Calculated properties

GGA-PBE run on AlCTi2 MAX phase in P6_3/mmc, +2% biaxial strain in (0001), no Poisson relaxation finished: density of states within about 0.2 eV of the Fermi level = 0.332 states/eV per atom
vdW-DF-cx run on (001) HfN3Zr2 surface in Immm, 14.4 Å thick film finished: density of states within about 0.2 eV of the Fermi level = 0.353 states/eV per atom
GGA-PBEsol run on palladium ditelluride in P-3m1, (0001)-plane biaxial strain: +1.6% finished: density of states within about 0.2 eV of the Fermi level = 0.473 states/eV per atom, mean Fermi velocity = 6.842 10⁵ m/s, Drude plasma energy (mean over directions) = 5.742 eV, Drude plasma energy (in the basal plane) = 5.989 eV, Drude plasma energy (along c) = 5.214 eV, resistivity times mean free path, ρλ (mean over directions) = 12.39 10⁻¹⁶ Ω m² [lab value: PdTe2 (P-3m1): plasma energy 4.5 eV (roughly, in the basal plane, at a low temperature, from the optical conductivity's spectral weight, on a single crystal); unstrained PdTe2 (P-3m1): plasma energy 4.5 eV (in the basal plane, 10 K, infrared reflectivity)]
GGA-PBEsol run on Cu2PtRh in I4/mmm finished: density of states within about 0.2 eV of the Fermi level = 1.518 states/eV per atom, mean Fermi velocity = 2.542 10⁵ m/s, shear modulus (Hill average) = 65.61 GPa, Young's modulus (Hill average) = 179.3 GPa, elastic constant C11 = 299.7 GPa, elastic constant C12 = 185.6 GPa
DFT-LDA run on AgW2 in P-3m1 finished: density of states within about 0.2 eV of the Fermi level = 0.669 states/eV per atom, mean Fermi velocity = 4.641 10⁵ m/s
rev-vdW-DF2 run on iron(II) bromide, two-dimensional crystal, untwisted bilayer, Br over a subsurface Br site of the other layer finished: density of states within about 0.2 eV of the Fermi level = 0.939 states/eV per atom, spin polarisation near the Fermi level = -100 %, largest spin moment on one atom = 3.452 μB
GGA-PBE run on CoMn in R-3m, shear strain of +3.6% between the [11-20] and [0001] directions (remark: doubtful: the cells may be in different spin or electronic states, so their differences needn't come from the stated change) finished: density of states within about 0.2 eV of the Fermi level = 1.631 states/eV per atom, mean Fermi velocity = 3.240 10⁵ m/s, spin polarisation near the Fermi level = -2.69 %, largest spin moment on one atom = 0.127 μB
RPBE run on VTaNb2C4 in I-4m2 finished: density of states within about 0.2 eV of the Fermi level = 0.435 states/eV per atom
rev-vdW-DF2 run on NaSn in P4/mmm (remark: doubtful: the k-mesh, or the interpolation on it, may be too coarse) finished: density of states within about 0.2 eV of the Fermi level = 0.471 states/eV per atom
revPBE run on B2 MoW in Pm-3m finished: density of states within about 0.2 eV of the Fermi level = 0.521 states/eV per atom, mean Fermi velocity = 6.242 10⁵ m/s, Drude plasma energy (mean over directions) = 7.396 eV, resistivity times mean free path, ρλ (mean over directions) = 7.336 10⁻¹⁶ Ω m²
WC run on Cd2Ga2Sr in I4/mmm finished: density of states within about 0.2 eV of the Fermi level = 0.350 states/eV per atom
GGA-PBE run on fluorite-type PtGa2 in Fm-3m, on the lattice of AuGa2 finished: density of states within about 0.2 eV of the Fermi level = 0.469 states/eV per atom, mean Fermi velocity = 8.497 10⁵ m/s